Simulation summary

rock-salt zirconium carbide, under 8 GPa; PW91; N(E) within ~0.2 eV of EF 0.148 states/eV per atom
PdAgSnSb (space group P3m1); PW91; N(E) within ~0.2 eV of EF 0.417 states/eV per atom; average vF 8.148 10⁵ m/s
Au2AgSn (space group P-6m2); PBE; N(E) within ~0.2 eV of EF 0.496 states/eV per atom; average vF 7.561 10⁵ m/s
Ti2Mg (space group P6_3/mmc), same cell size and shape as Ti2Ga; PBEsol; N(E) within ~0.2 eV of EF 1.679 states/eV per atom; spin polarization near the Fermi level -3.12 %
Ta3TiC2 (space group P3m1); LDA; N(E) within ~0.2 eV of EF 0.605 states/eV per atom
TaReSe4 (space group P-6m2); LDA+SOC; N(E) within ~0.2 eV of EF 0.766 states/eV per atom
TaSiC2 (space group P3m1); LAK; N(E) within ~0.2 eV of EF 0.451 states/eV per atom; average vF 3.323 10⁵ m/s
ordered Nb0.5Ta0.5C (space group P4/nmm), same cell size and shape as HfTaC2; r2SCAN; N(E) within ~0.2 eV of EF 0.355 states/eV per atom
rock-salt LaS (space group Fm-3m), -1.6% biaxial strain in the (001) plane; PBE; N(E) within ~0.2 eV of EF 0.566 states/eV per atom; average vF 6.947 10⁵ m/s; directionally averaged bare plasma frequency 5.800 eV; free-carrier plasma energy in the ab plane 5.862 eV; intraband plasma frequency ωp (E ∥ c) 5.673 eV; orientationally averaged ρλ figure of merit 11.07 10⁻¹⁶ Ω m²
Ta2W2HfC5 (space group C2), under 8 GPa; PBEsol; N(E) within ~0.2 eV of EF 0.629 states/eV per atom
CuCd (space group P4/mmm); PBEsol; N(E) within ~0.2 eV of EF 0.256 states/eV per atom; average vF 13.84 10⁵ m/s; modulus of rigidity (Hill average) 27.89 GPa; VRH Young's modulus 77.08 GPa; elastic stiffness constant C11 124.4 GPa; elastic stiffness constant C12 98.52 GPa
NbWMo (space group Fmm2); PBEsol; N(E) within ~0.2 eV of EF 0.504 states/eV per atom; average vF 7.574 10⁵ m/s
rhombohedral antimony, biaxially strained by -2% in the (10-10) plane; PBE (remark: doubtful); N(E) within ~0.2 eV of EF 0.108 states/eV per atom; orientationally averaged ρλ figure of merit 67.45 10⁻¹⁶ Ω m²
ordered Mo0.5W0.5C (space group P-6m2); r2SCAN; N(E) within ~0.2 eV of EF 0.157 states/eV per atom
rock-salt niobium carbide; PBE; N(E) within ~0.2 eV of EF 0.371 states/eV per atom; average vF 8.028 10⁵ m/s; modulus of rigidity (Hill average) 204.9 GPa; VRH Young's modulus 501.8 GPa; elastic stiffness constant C11 671.8 GPa; elastic stiffness constant C12 119.3 GPa [experiment: shear modulus = 198 GPa (room-temperature experiment of Brown et al. 1966), Young's modulus = 580 GPa, C11 = 620 GPa (rock salt, single crystal), C12 = 200 GPa (rock salt, single crystal)]
Ge2SiC (space group P-4m2), -3% uniaxial strain along [001]; PBE+D3; N(E) within ~0.2 eV of EF 0.041 states/eV per atom; elastic strain energy 7.760 meV atom⁻¹; uniaxial stress (+ tensile, − compressive) -4.871 GPa
B2 CaCd (space group Pm-3m); PBEsol; N(E) within ~0.2 eV of EF 0.640 states/eV per atom; average vF 7.046 10⁵ m/s; directionally averaged bare plasma frequency 6.155 eV; orientationally averaged ρλ figure of merit 10.64 10⁻¹⁶ Ω m²
CaLi (space group Pm-3m); PBEsol; N(E) within ~0.2 eV of EF 0.916 states/eV per atom; average vF 5.385 10⁵ m/s; modulus of rigidity (Hill average) 9.01 GPa; VRH Young's modulus 22.98 GPa; elastic stiffness constant C11 24.28 GPa; elastic stiffness constant C12 13.40 GPa
fcc copper, under 4.5 GPa; PBEsol; N(E) within ~0.2 eV of EF 0.295 states/eV per atom; average vF 10.93 10⁵ m/s; directionally averaged bare plasma frequency 9.175 eV; orientationally averaged ρλ figure of merit 6.417 10⁻¹⁶ Ω m² [experiment: Cu (Fm-3m) at ambient pressure: plasma energy = 9.04 eV (unscreened Drude value)]
body-centered tetragonal indium, biaxially strained by +1.5% in the (110) plane; PBEsol; N(E) within ~0.2 eV of EF 0.424 states/eV per atom; average vF 15.48 10⁵ m/s; directionally averaged bare plasma frequency 10.56 eV; orientationally averaged ρλ figure of merit 7.221 10⁻¹⁶ Ω m²; mean biaxial stress (tension positive) -0.142 GPa [experiment: unstrained In (I4/mmm): plasma energy = 10.9 eV (unrestricted Drude plus two-Lorentz fit)]
LaIn3 (space group Pm-3m), +4.5% uniaxial strain along [110]; r2SCAN; N(E) within ~0.2 eV of EF 0.491 states/eV per atom; uniaxial stress (+ tensile, − compressive) 2.905 GPa
α-Ta2C (space group P-3m1), -3.6% biaxial strain in the (0001) plane, other dimensions held; RPBE; N(E) within ~0.2 eV of EF 0.223 states/eV per atom; elastic strain energy 77.48 meV atom⁻¹; mean biaxial stress (tension positive) -26.19 GPa
C15 ZrV2 (space group Fd-3m); r2SCAN; N(E) within ~0.2 eV of EF 2.045 states/eV per atom
hexagonal close-packed titanium, biaxially strained by +0.8% in the (0001) plane; r2SCAN; N(E) within ~0.2 eV of EF 0.908 states/eV per atom; average vF 3.171 10⁵ m/s; directionally averaged bare plasma frequency 3.925 eV; free-carrier plasma energy in the ab plane 3.899 eV; intraband plasma frequency ωp (E ∥ c) 3.976 eV; orientationally averaged ρλ figure of merit 12.03 10⁻¹⁶ Ω m² [experiment: unstrained Ti (P63/mmc): plasma energy = 2.52 eV (Drude fit by eye to infrared optical constants)]
Ta2VTiC2 (space group P3m1); r2SCAN; N(E) within ~0.2 eV of EF 0.570 states/eV per atom
nitinol (space group Cmcm), same cell size and shape as ZrNi; PBEsol; N(E) within ~0.2 eV of EF 0.967 states/eV per atom; average vF 2.114 10⁵ m/s; directionally averaged bare plasma frequency 2.974 eV; orientationally averaged ρλ figure of merit 14.56 10⁻¹⁶ Ω m²
Ti2AlN (space group P63/mmc), -2% biaxial strain in the (0001) plane; PBEsol; N(E) within ~0.2 eV of EF 0.447 states/eV per atom; elastic strain energy 11.89 meV atom⁻¹; mean biaxial stress (tension positive) -7.611 GPa
B2 cobalt aluminide, uniaxial strain ε = +0.75% along [110]; r2SCAN; N(E) within ~0.2 eV of EF 0.349 states/eV per atom; directionally averaged bare plasma frequency 3.794 eV; orientationally averaged ρλ figure of merit 19.74 10⁻¹⁶ Ω m²; elastic strain energy 0.717 meV atom⁻¹; uniaxial stress (+ tensile, − compressive) 2.629 GPa
L10 CoNi (110), 6.9 Å slab; LDA; N(E) within ~0.2 eV of EF 1.320 states/eV per atom; spin polarization near the Fermi level -72.33 %; highest spin moment of any atom 1.775 μ_B
NiAs-type NiTe (space group P63/mmc); PBEsol (remark: doubtful); N(E) within ~0.2 eV of EF 0.587 states/eV per atom; average vF 4.934 10⁵ m/s; directionally averaged bare plasma frequency 6.014 eV; intraband plasma frequency ωp (E ∥ c) 6.734 eV
body-centered cubic molybdenum; PBEsol; N(E) within ~0.2 eV of EF 0.613 states/eV per atom; average vF 8.071 10⁵ m/s; directionally averaged bare plasma frequency 8.826 eV; orientationally averaged ρλ figure of merit 5.878 10⁻¹⁶ Ω m² [experiment: plasma energy = 7.2 eV (295 K, Drude fit); Mo (Im-3m): product of resistivity and mean free path = 7.7 10⁻¹⁶ Ω m² (film, 295 K, by Fuchs' model, Fuchs-Sondheimer fit of resistivity against thickness)]
copper(II) sulfide (space group P4_2/mmc), uniaxial strain ε = +3% along [110]; PBE+D4; N(E) within ~0.2 eV of EF 0.385 states/eV per atom; average vF 6.262 10⁵ m/s; elastic strain energy -0.186 meV atom⁻¹; uniaxial stress (+ tensile, − compressive) -0.080 GPa